DFT results

LaAg3Al2 [Cmcm, no. 63] was studied in DFT (r2SCAN), where its distance to the convex hull equals 49 meV per atom, its crystal binding energy relative to isolated atoms equals 3.60 eV atom⁻¹, its DOS at the Fermi level equals 0.43 per eV per atom, its bare linear specific-heat coefficient γb equals 6.06 mJ/(mol K²) and its theoretical density equals 6.90 g cm⁻³.

Within DFT (r2SCAN), LiAc3Ru2O9 [P-3m1, no. 164] is found to have a distance to the convex hull of 16 meV per atom, a crystal binding energy relative to isolated atoms of 5.96 eV atom⁻¹, a DOS at the Fermi level of 0.17 per eV per atom, a bare linear specific-heat coefficient γb of 5.9 mJ/(mol K²), a theoretical density of 9.09 g cm⁻³ and a spin-orbit-corrected formation energy per atom of -2.599 eV atom⁻¹.

BaAl3 [P63/mmc, no. 194] was studied in DFT (r2SCAN), where its distance to the convex hull equals 87 meV per atom, its crystal binding energy relative to isolated atoms equals 3.40 eV atom⁻¹, its DOS at the Fermi level equals 0.79 per eV per atom, its bare linear specific-heat coefficient γb equals 7.44 mJ/(mol K²) and its theoretical density equals 3.30 g cm⁻³.

Within DFT (r2SCAN), Zr6ZnIn [Pm-3] is found to have a distance to the convex hull of 28 meV per atom, a crystal binding energy relative to isolated atoms of 4.95 eV atom⁻¹, a DOS at the Fermi level of 0.38 per eV per atom, a bare linear specific-heat coefficient γb of 7.12 mJ/(mol K²) and a theoretical density of 6.99 g cm⁻³.

Y2SnSb [Cmcm, no. 63] was studied in r2SCAN+rVV10, where its distance to the convex hull equals 14 meV per atom, its crystal binding energy relative to isolated atoms equals 4.87 eV atom⁻¹, its DOS at the Fermi level equals 0.35 per eV per atom, its bare linear specific-heat coefficient γb equals 3.28 mJ/(mol K²), its theoretical density equals 6.10 g cm⁻³ and its spin-orbit-corrected formation energy per atom equals -1.136 eV atom⁻¹.

rock-salt ErSb was studied in r2SCAN+rVV10 (remark: 4f levels left out), where its distance to the convex hull equals 0.0 meV per atom, its DOS at the Fermi level equals 0.11 per eV per atom, its bare linear specific-heat coefficient γb equals 0.54 mJ/(mol K²), its theoretical density equals 8.43 g cm⁻³ and its spin-orbit-corrected formation energy per atom equals -1.346 eV atom⁻¹. When it is measured, the formation enthalpy is -218 kJ/mol (direct-reaction calorimetry).

Y4GeN3 [P63/mmc] was studied in DFT (r2SCAN), where its distance to the convex hull equals 75 meV per atom, its crystal binding energy relative to isolated atoms equals 5.98 eV atom⁻¹, its DOS at the Fermi level equals 0.14 per eV per atom, its bare linear specific-heat coefficient γb equals 2.56 mJ/(mol K²) and its theoretical density equals 5.78 g cm⁻³.

Mg16Al13 [I-43m, no. 217] was studied in DFT (r2SCAN), where its distance to the convex hull equals 20 meV per atom, its crystal binding energy relative to isolated atoms equals 2.55 eV atom⁻¹, its DOS at the Fermi level equals 0.32 per eV per atom, its bare linear specific-heat coefficient γb equals 22.0 mJ/(mol K²) and its theoretical density equals 2.16 g cm⁻³.

Within DFT (r2SCAN), YCr6Ge6 [Amm2, no. 38] is found to have a distance to the convex hull of 0.0 meV per atom, a crystal binding energy relative to isolated atoms of 3.91 eV atom⁻¹, a DOS at the Fermi level of 0.31 per eV per atom, a bare linear specific-heat coefficient γb of 9.6 mJ/(mol K²) and a theoretical density of 6.75 g cm⁻³. When YCr6Ge6 (P6/mmm) is measured, the Sommerfeld coefficient is 66 mJ/(mol K²) (at low temperatures, by heat-relaxation calorimetry, on a single crystal).

Within DFT (r2SCAN), BaPd3Zn9 [C2/m] is found to have a distance to the convex hull of 100 meV per atom, a crystal binding energy relative to isolated atoms of 2.44 eV atom⁻¹, a DOS at the Fermi level of 0.40 per eV per atom, a bare linear specific-heat coefficient γb of 12.2 mJ/(mol K²) and a theoretical density of 7.96 g cm⁻³.

Y2Cu2Bi [P4/mbm] was studied in DFT (r2SCAN), where its distance to the convex hull equals 122 meV per atom, its crystal binding energy relative to isolated atoms equals 4.14 eV atom⁻¹, its DOS at the Fermi level equals 0.43 per eV per atom, its bare linear specific-heat coefficient γb equals 5.05 mJ/(mol K²), its theoretical density equals 7.77 g cm⁻³ and its spin-orbit-corrected formation energy per atom equals -0.454 eV atom⁻¹.

Y2Zn12Ga5 [R-3m, no. 166] was studied in DFT (r2SCAN), where its distance to the convex hull equals 79 meV per atom, its crystal binding energy relative to isolated atoms equals 2.31 eV atom⁻¹, its DOS at the Fermi level equals 0.23 per eV per atom, its bare linear specific-heat coefficient γb equals 10.5 mJ/(mol K²) and its theoretical density equals 7.02 g cm⁻³.

Within DFT (r2SCAN), Nb2V4W5 [P-1, no. 2] is found to have a distance to the convex hull of 57 meV per atom, a crystal binding energy relative to isolated atoms of 6.52 eV atom⁻¹, a DOS at the Fermi level of 0.87 per eV per atom, a bare linear specific-heat coefficient γb of 22.7 mJ/(mol K²), a theoretical density of 12.9 g cm⁻³ and a spin-orbit-corrected formation energy per atom of -0.022 eV atom⁻¹.

CaY4Pt5 [P4/mmm, no. 123] was studied in DFT (r2SCAN), where its distance to the convex hull equals 52 meV per atom, its crystal binding energy relative to isolated atoms equals 5.92 eV atom⁻¹, its DOS at the Fermi level equals 0.48 per eV per atom, its bare linear specific-heat coefficient γb equals 11.2 mJ/(mol K²), its theoretical density equals 10.76 g cm⁻³ and its spin-orbit-corrected formation energy per atom equals -1.184 eV atom⁻¹.

Within DFT (r2SCAN), EuAuIn2 [Cmcm, no. 63] is found to have a distance to the convex hull of 0.0 meV per atom, a crystal binding energy relative to isolated atoms of 3.25 eV atom⁻¹, a DOS at the Fermi level of 0.47 per eV per atom, a bare linear specific-heat coefficient γb of 4.44 mJ/(mol K²), a theoretical density of 9.81 g cm⁻³ and a spin-orbit-corrected formation energy per atom of -0.672 eV atom⁻¹.

CaMgAu2 [R-3m] was studied in DFT (r2SCAN), where its distance to the convex hull equals 36 meV per atom, its crystal binding energy relative to isolated atoms equals 3.36 eV atom⁻¹, its DOS at the Fermi level equals 0.43 per eV per atom, its bare linear specific-heat coefficient γb equals 4.08 mJ/(mol K²), its theoretical density equals 8.62 g cm⁻³ and its spin-orbit-corrected formation energy per atom equals -0.702 eV atom⁻¹.

Within DFT (r2SCAN), V3NiAl [P21/m] is found to have a distance to the convex hull of 54 meV per atom, a crystal binding energy relative to isolated atoms of 4.71 eV atom⁻¹, a DOS at the Fermi level of 0.49 per eV per atom, a bare linear specific-heat coefficient γb of 5.75 mJ/(mol K²) and a theoretical density of 6.08 g cm⁻³.

Pt2AsTe [R3m, no. 160] was studied in r2SCAN+rVV10, where its distance to the convex hull equals 112 meV per atom, its crystal binding energy relative to isolated atoms equals 4.75 eV atom⁻¹, its DOS at the Fermi level equals 0.38 per eV per atom, its bare linear specific-heat coefficient γb equals 3.56 mJ/(mol K²), its theoretical density equals 11.75 g cm⁻³ and its spin-orbit-corrected formation energy per atom equals -0.273 eV atom⁻¹.

Y5Mg4Pt2 [Pbam, no. 55] was studied in DFT (r2SCAN), where its distance to the convex hull equals 0.0 meV per atom, its crystal binding energy relative to isolated atoms equals 4.14 eV atom⁻¹, its DOS at the Fermi level equals 0.88 per eV per atom, its bare linear specific-heat coefficient γb equals 22.9 mJ/(mol K²), its theoretical density equals 5.60 g cm⁻³ and its spin-orbit-corrected formation energy per atom equals -0.601 eV atom⁻¹.

Rh2ZnAl [Fm-3m, no. 225] was studied in DFT (r2SCAN), where its distance to the convex hull equals 7 meV per atom, its crystal binding energy relative to isolated atoms equals 4.84 eV atom⁻¹, its DOS at the Fermi level equals 0.26 per eV per atom, its bare linear specific-heat coefficient γb equals 2.44 mJ/(mol K²) and its theoretical density equals 9.37 g cm⁻³.

Within DFT (r2SCAN), CaAu6Al [P4/mmm] is found to have a distance to the convex hull of 63 meV per atom, a crystal binding energy relative to isolated atoms of 3.68 eV atom⁻¹, a DOS at the Fermi level of 0.40 per eV per atom, a bare linear specific-heat coefficient γb of 7.60 mJ/(mol K²), a theoretical density of 12.87 g cm⁻³ and a spin-orbit-corrected formation energy per atom of -0.411 eV atom⁻¹.

Within DFT (r2SCAN), Sc6Cu2Sn [Immm] is found to have a distance to the convex hull of 48 meV per atom, a crystal binding energy relative to isolated atoms of 4.23 eV atom⁻¹, a DOS at the Fermi level of 0.73 per eV per atom, a bare linear specific-heat coefficient γb of 15.48 mJ/(mol K²), a theoretical density of 4.48 g cm⁻³ and a spin-orbit-corrected formation energy per atom of -0.314 eV atom⁻¹.

PtAgAu14 [Amm2, no. 38] was studied in DFT (r2SCAN), where its distance to the convex hull equals 11 meV per atom, its crystal binding energy relative to isolated atoms equals 3.53 eV atom⁻¹, its DOS at the Fermi level equals 0.36 per eV per atom, its bare linear specific-heat coefficient γb equals 13.8 mJ/(mol K²), its theoretical density equals 18.29 g cm⁻³ and its spin-orbit-corrected formation energy per atom equals -0.003 eV atom⁻¹.

Within DFT (r2SCAN), NiPtAs4 [P21/c, no. 14] is found to have a distance to the convex hull of 24 meV per atom, a crystal binding energy relative to isolated atoms of 4.05 eV atom⁻¹, a DOS at the Fermi level of 0.10 per eV per atom, a bare linear specific-heat coefficient γb of 1.38 mJ/(mol K²), a theoretical density of 9.00 g cm⁻³ and a spin-orbit-corrected formation energy per atom of -0.411 eV atom⁻¹.